Y4BBr6 in #55 by r²SCAN+rVV10 → states at the Fermi level 0.29 per eV per atom
argutite (GeO2), complex of Ge-site Si and a Ge vacancy by HSE06 (remark: the host may rearrange around Si_Ge–v_Ge(0); Si_Ge–v_Ge can rearrange into a lower defect) → metastable transition level above valence band (0/-1) 1.71 eV, metastable transition level below conduction band (0/-1) 2.03 eV
BaPdZn2 in #166 by PET-OMAD-S (machine-learned potential) → shear modulus (Hill average) 17.44 GPa, Young's modulus (Hill average) 46.86 GPa, elastic constant C11 108.2 GPa, elastic constant C12 58.15 GPa, elastic constant C13 21.48 GPa, elastic constant C33 63.31 GPa
ZnInON in #29 by r2SCAN → electrons per atom (filled shells, O 2p) 5.2, band centre from the valence band top (filled shells, O 2p) -3.33 eV, electrons per atom (filled shells, N 2p) 4.4, band centre from the valence band top (filled shells, N 2p) -2.02 eV
Zn4TeS3 in #186 by r²SCANh (remark: doubtful: it includes the strain energy of another functional's geometry) → energy of mixing from ZnS and ZnTe in the P63mc structure 38.70 meV/atom
CuSi2P3 in Cc, O on P's site, site 4a at 0.12 0.08 0.37 by r²SCAN with HSE06 band edges → transition level above valence band (+1/0) 0.95 eV, transition level below conduction band (+1/0) 0.03 eV
CaCu2S2 in #164, S-site Cl, at the defect's most favorable μ limit by r²SCAN with HSE06 band edges (remark: further charges may be stable) → formation energy with Fermi level at valence band top (charge +1) 0.41 eV, formation energy with Fermi level at valence band top (charge -1) 5.17 eV
amorphous Hf0.6La0.4O1.54N0.17 on 4H-SiC by r2SCAN (remark: a learned potential made the glass) → insulator density 7.912 g/cm³, insulator's optical permittivity 4.410
Ca2Pd3Si in #166, +2% equibiaxial strain in (11-20), other strain components zero by PBEsol → density of states within about 0.2 eV of the Fermi level 0.329 states/eV per atom, energy relative to the unstrained cell 10.93 meV/atom, mean in-plane stress, positive in tension 4.668 GPa
CoPdPt in C2/m by r2SCAN → site moments (Co) 2.24 μB, site moments (Pd) 0.30 μB, site moments (Pt) 0.41 μB
Zr2Pt3S5Se5 in #156 by HSE06+D3(BJ) (remark: doubtful: it includes the strain energy of another functional's geometry) → formation energy -0.9 eV per atom
AgAu2O4 in #88 by GW (G0W0 from r²SCAN) → distance between the two spins' valence tops 0.31 eV, distance between the two spins' conduction bottoms 1.23 eV, quasiparticle weight at valence top 0.69, quasiparticle weight at conduction bottom 0.70
MgYSiGe2 in P3m1, on the lattice of MgYGaGe2 by HSE06 → density of states within about 0.2 eV of the Fermi level 0.376 states/eV per atom
MgAg2Ge in #123 by r2SCAN → wavelength (dip in reflectance) 710 nm, reflectance (dip in reflectance) 60 %
Hf3S5Te in R3 by rVV10 → formation energy -1.5 eV per atom
La2Cu2SnSi in #187, 119Sn Mössbauer parameters by r2SCAN → isomer shift against CaSnO3 or SnO2 (Sn) 1.71 mm/s, quadrupole splitting (Sn) 0.08 mm/s, field gradient Vzz (Sn) -0.91 ×10²¹ V/m², field gradient's asymmetry (Sn) 0.00
SrAl4O7 in #15 by r2SCAN → electron effective mass 0.44 electron masses
NaO2 in #58 by r2SCAN → nearest neighbours (O–O) 1.33 Å, nearest neighbours (Na–O) 2.36 Å
Pd7Al2Sn in I4/mmm by r2SCAN → shear modulus 46.2 GPa, Young's modulus 126 GPa, Poisson ratio 0.36, density 9.50 g/cm³, hydrostatic bulk modulus 152 GPa, universal anisotropy index 0.24
HFeOSe in #6, (010)-plane biaxial strain: -1% by PBEsol → volume 12 Å³ per atom
Sr2GaSn in #38 by r2SCAN → resistivity times mean free path along worst axis 219 ×10⁻¹⁶ Ω m²
Cu2GaAlO4 in #58 by HSE06 → theoretical band gap 3.0 eV; vs lab value: CuAl0.5Ga0.5O2 (alloy, R-3m): band gap 2.84 eV (optical absorption)
Ca3InP3 in #62 by r2SCAN → density 3.22 g/cm³, energy above competing phases -15 meV/atom, cohesive energy 3.85 eV/atom; vs lab value: density 3.25 g/cm³ (orthorhombic, X-ray density)
VMnGaC in #186 by OFR2 → density of states within about 0.2 eV of the Fermi level 0.647 states/eV per atom, spin polarisation near the Fermi level 4.81 %, largest spin moment on one atom 1.893 μB
Sr2Zn3Al5 in #115, (110)-plane biaxial strain: +3% by r²SCAN-L → volume 22 Å³ per atom
BaCa2Zn2 in P21/m by r2SCAN → magnetic moment 0.0 μB per atom
Rb2AgHg2Cl8 in #12 by r²SCAN+rVV10 → electron density of states mass 9.8 m_e, effective density of conduction states at 300 K 7.7e+20 per cm³, distance to the next conduction band of its spin 1.47 eV, hole mass 7.6 m_e, hole density of states mass 11 m_e, effective density of valence states at 300 K 8.7e+20 per cm³
non-crystalline O71.43Ta28.57, O-site C, average over sites by HSE06 (remark: this method missed its lab check; a learned potential made the glass) → vertical level above valence band (charge -1 to 0) 1.69 eV, vertical level below conduction band (charge -1 to 0) 3.20 eV, vertical level above valence band (charge -1 to -2) 4.16 eV, vertical level below conduction band (charge -1 to -2) 0.73 eV, vertical level above valence band (charge -2 to -1) 2.05 eV, vertical level below conduction band (charge -2 to -1) 2.83 eV
AlB2-type NbB2 in P6/mmm by vdW-DF3-opt2 (remark: without LO-TO splitting) → highest zone-center phonon 792 cm⁻¹
Hf2Si on Ga2AsSb(001) by r2SCAN → interface energy 0.49 J/m²
Ti2Pd2InSb in I-42d by r2SCAN → rms displacement along one axis at 0 K (Ti) 0.043 Å, rms displacement along one axis at 0 K (Pd) 0.035 Å, rms displacement along one axis at 0 K (In) 0.036 Å, rms displacement along one axis at 0 K (Sb) 0.034 Å
Ca4PdGa3(001) in #25, Ca termination above Ga and Pd and, on the other side, Ca termination above Ga, Ga, Ca and Ca by r2SCAN → mean surface energy 0.53 J/m², mean tensile surface stress averaged over directions 0.6 N/m